DFT results

Sc5GeSeS4 [C2/m], +2.4% biaxial strain in the (010) plane / MACE-MPA-0 (machine-learned potential) / V/N 21.1 A^3/atom
Y7LuC3N [R3m] / BEEF-vdW / V/N 22.1 A^3/atom
tetragonal lithium tetraiodoaluminate (LiAlI₄) [I4̄], ε_biax = -1.5% in the (100) plane / TM (remark: doubtful: the cell may not be fully relaxed) / V/N 36.8 A^3/atom
orthorhombic HfV₅ [Cmmm] / r²SCAN / V/N 14.7 A^3/atom
Pt6AgSb [Fm-3m] / LDA / V/N 15.6 A^3/atom
CdSi₀.₈₇₅Ge₀.₁₂₅As₂ [I4̄2d], randomly mixed alloy / r²SCAN+rVV10 / V/N 23.8 A^3/atom
cubic HfZrCoIr [F4̄3m] / r²SCAN / V/N 17.1 A^3/atom
rhombohedral Ca₂Ir₃Si [R3̄m] / MS2 / V/N 17.1 A^3/atom
AgIn(SO4)2 [R-3] / r²SCAN / V/N 12.3 A^3/atom
ZrFeH [Pmma] / r²SCAN / V/N 11.7 A^3/atom
tetragonal Li₈BaAg₄ [I4/mmm] / r²SCAN / V/N 20.1 A^3/atom
Ta4InSnC2 [P-6m2] / r²SCAN / V/N 15.6 A^3/atom
cubic Zr₇NbN₈ [Fm3̄m] / r²SCAN / V/N 11.9 A^3/atom
tetragonal palladium monotelluride (PdTe) [P4₂/mmc] / GGA-PBEsol / V/N 26.6 A^3/atom; vs observed: PdTe (P63/mmc): volume = 21.17 Å³/atom (diffraction)
trigonal Mn₂NiPt₉ [P3̄m1], ε_biax = +1.6% in the (0001) plane / HSE (remark: doubtful) / V/N 15.1 A^3/atom
monoclinic Hf₂Ni₃Al₉ [C2/c] / r²SCAN / V/N 14.7 A^3/atom
Mn2AlB2 MAB phase [Cmmm], -2.4% biaxial strain in the (100) plane / HISS (remark: doubtful) / V/N 8.6 A^3/atom; vs observed: unstrained Mn2AlB2 (Cmmm): volume = 9.35 Å³/atom (diffraction)
tetragonal Ti₃O₄ [I4/mmm] / N12 / V/N 9.7 A^3/atom
triclinic Mg₂Pd₃F₁₅ [P1̄] / r²SCAN / V/N 12.2 A^3/atom
rhombohedral Co₃Pt₂Fe₃ [R3̄m] / GGA-PBEsol / V/N 12.3 A^3/atom
monoclinic Cu₂Ta₄O₁₁ [C2/c] / r²SCAN / V/N 12.3 A^3/atom
Gd₀.₅Y₀.₅TiO₃ [Pnma], randomly mixed alloy / r²SCAN+U / V/N 11.7 A^3/atom
monoclinic GaZr₃N₅ [P2₁/m], non-spin-polarized / r²SCAN / V/N 13.0 A^3/atom
monoclinic ordered SrZr₀.₅Ti₀.₅O₃ [Pm] / HSE / V/N 17.5 A^3/atom